Compound, Space group, Case, Functional, Result, measured
PrAlO3, R-3c, -, r2SCAN+rVV10, atomic volume 10.7 Å3/atom, volume = 10.78 Å³/atom (diffraction)
Cd4HgSeTe4, Cm, "Ga substituting for Cd (site 4 of 4), 1 in 12", HSE, computed maximum gap around the Fermi energy 0.551 eV; computed E_LUMO − E_HOMO 0.000 eV, -
strontium nitride iodide, "P63/mmc, #194", -, r2SCAN+rVV10, principal component of the electric field gradient at the strontium site 3.53 ×10²¹ V/m²; η_Q(Sr) 0.00; size of the Sr NMR quadrupolar coupling C_Q 26.0 MHz; Sr NQR frequency ν_NQR (highest line) 4.33 MHz; principal component of the electric field gradient at the nitrogen site 1.06 ×10²¹ V/m²; η_Q(N) 0.00, -
ZnBeTe2, "Pmn21, #31", -, r2SCAN+rVV10, "hydrostatic pressure coefficient of the energy gap -47.3 meV/GPa; computed dE_g/d ln V 2.65 eV; computed direct band gap deformation potential ∂E_g,dir/∂ln V 2.65 eV; hydrostatic bulk modulus 56.2 GPa", -
TiNbRu2, "Pm-3m, #221", -, r²SCAN, ρ_calc 9.45 g/cm³; energy above the lowest-energy combination of other phases 35 meV per atom; cohesion energy 6.47 eV/atom; electronic DOS g(E_F) 0.72 per eV per atom, -
YFe2Ge2, "I4/mmm, #139", +0.75% isotropic strain within the (001) plane, LDA (VWN), net magnetization 0.06 Bohr magnetons per atom, -
cubic ScPt(111) deposited on hexagonal MoTe2(0001), -, -, r2SCAN+rVV10, d_min (film–substrate) 2.60 Å; interfacial dipole shift 0.00804 eV, -
CrNi2In, "Pm-3m, #221", lattice parameters set to CrNi2Al values, r²SCAN, D(E) averaged from about 0.4 eV below to about 0.4 eV above E_F 0.634 states/eV per atom; spin polarisation in the vicinity of the Fermi level 4.42 %; maximum atom-resolved spin moment 2.568 Bohr magnetons, -
K3SbBr2F6, C2/m, -, r²SCAN, E_above_hull 61 meV per atom; cohesion energy 3.54 eV/atom; ρ_calc 2.83 g/cm³; ΔH_f (incl. SOC) -2.448 eV/atom, -
TlCaTiBr6, "C2/c, #15", -, r2SCAN+U+rVV10, principal component of the electric field gradient at the thallium site -1.94 ×10²¹ V/m²; η_Q(Tl) 0.82; principal component of the electric field gradient at the calcium site 0.71 ×10²¹ V/m²; η_Q(Ca) 0.29; size of the Ca NMR quadrupolar coupling C_Q 0.703 MHz; Ca NQR frequency ν_NQR (highest line) 0.149 MHz, -
Rb3AlSe3, C2/m, -, r2SCAN+rVV10, Al–Se nearest-neighbor distance 2.36 Å; Rb–Se nearest-neighbor distance 3.29 Å, -
KAg2FeV2O8, "P-3, #147", -, r2SCAN+U, site-averaged Fe spin moment (incl. induced contributions) 5 Bohr magnetons, -